DFT results

Calculations on FeMg2O6Sb [No. 146] with HSE06 hybrid DFT yield a calculated energy band gap of 3.84 eV.

Calculations on As3GaO12TiTl2 [No. 198] with r2SCAN meta-GGA yield a calculated energy band gap of 3.31 eV.

With HSE06 hybrid DFT, we obtain for In3Al2P3As2 [Imm2] a calculated energy band gap of 1.65 eV.

With LDA (VWN), we obtain for GaLiPtTi [No. 129] a calculated energy band gap of 0.00 eV.

With DFT-LDA, we obtain for FeRu4In5 [P4/mmm] (at 10 GPa) a calculated energy band gap of 0.00 eV.

Calculations on zinc-blende ZnS [F-43m] (-3% uniaxial strain along [001], other dimensions held) with HSE06 hybrid DFT yield a calculated energy band gap of 3.31 eV. When unstrained ZnS (sphalerite, F-43m) is measured, the band gap is 3.6 eV (at Γ).

With HSE06 hybrid DFT, we obtain for KBiSnI6 [P312] a calculated energy band gap of 2.65 eV.

With r2SCAN meta-GGA, we obtain for O4Pb3 [No. 55] a calculated energy band gap of 1.35 eV. In experiments on O4Pb3 (red lead, P42/mbc), the band gap is 2.25 eV.

Calculations on As2Ca2Cd [No. 36] with HSE06 hybrid DFT yield a calculated energy band gap of 1.62 eV. In the lab, As2Ca2Cd (Cmc21) shows a band gap of 1.0 eV (UV/vis absorption).

With HSE06 hybrid DFT, we obtain for NbO4Sc [No. 141] (in the ScVO4 lattice) a calculated energy band gap of 5.29 eV. Experiment gives NbO4Sc (P2/c) an optical gap of 4.8 eV (from a fit with excitons, not a Tauc plot, at room temperature, by diffuse reflectance, on a powder).

Calculations on CuGa2N4V [No. 164] with r2SCAN meta-GGA yield a calculated energy band gap of 0.00 eV.

Calculations on AgCuMo8 [No. 2] with HSE06 hybrid DFT yield a calculated energy band gap of 0.00 eV.

Calculations on Au2BeBr4 [No. 121] with HSE06 hybrid DFT yield a calculated energy band gap of 2.29 eV.

With DD-RSH-CAM, we obtain for rock-salt NY (-0.75% [001] uniaxial strain) a calculated energy band gap of 1.07 eV. Measurements on unstrained NY (Fm-3m) find a band gap of 1.5 eV.

Calculations on Al3Ca2Pt4Sc [No. 115] with r2SCAN meta-GGA yield a calculated energy band gap of 0.00 eV.

Calculations on RhTi4Zn [No. 129] (under an applied pressure of 4 GPa) with BEEF-vdW yield a calculated energy band gap of 0.00 eV.

With HSE06 hybrid DFT, we obtain for scheelite-type CaMoO4 (under an applied pressure of 6 GPa) a calculated energy band gap of 5.01 eV. In the lab, CaMoO4 (tetragonal scheelite, I41/a) at ambient pressure shows a band gap of 3.79 eV (powder, UV-vis diffuse reflectance).

Calculations on Cl8CsHg2In [No. 2] with r2SCAN+rVV10 yield a calculated energy band gap of 2.81 eV.

Calculations on In3S4 [No. 65] (uniaxially strained by -3% along [010], zero transverse strain) with HSE06 hybrid DFT yield a calculated energy band gap of 0.00 eV.

Calculations on Ag2Na4O [No. 139] with r2SCAN meta-GGA yield a calculated energy band gap of 0.00 eV.

Calculations on Pb5Se7 [No. 12] (in the Sn5Se7 lattice) with GGA-PBEsol yield a calculated energy band gap of 0.00 eV.

With HSE03, we obtain for a N3Na(11-20) slab [No. 166] (10.9 Å slab) a calculated energy band gap of 4.96 eV.

Calculations on C2MoTa2W [No. 6] with HISS yield a calculated energy band gap of 0.00 eV.

Calculations on AgBO2 [No. 9] with r2SCANh yield a calculated energy band gap of 2.45 eV.

With HSE06 hybrid DFT, we obtain for K4O5Te [No. 2] a calculated energy band gap of 3.62 eV.

Calculations on Ba4CuO12W2Y [No. 123] with r2SCAN meta-GGA yield a calculated energy band gap of 0.14 eV.

Calculations on CrS6V2 [No. 13] with r2SCAN+rVV10 yield a calculated energy band gap of 0.16 eV.

With HSE06 hybrid DFT, we obtain for CHfLa [No. 59] a calculated energy band gap of 0.00 eV.

Calculations on Br5CuKPb [No. 15] with r2SCAN+U+rVV10 yield a calculated energy band gap of 0.31 eV.

Calculations on Cs2Hg3S4 [No. 72] with HSE06 hybrid DFT yield a calculated energy band gap of 2.90 eV. Experimentally, it has a band gap of 2.81 eV (direct).

With HSE06 hybrid DFT, we obtain for Ga3AlN3P [Pm] a calculated energy band gap of 0.83 eV.

Calculations on CuNiO3SeSr2 [No. 129] with HSE06 hybrid DFT yield a calculated energy band gap of 0.00 eV.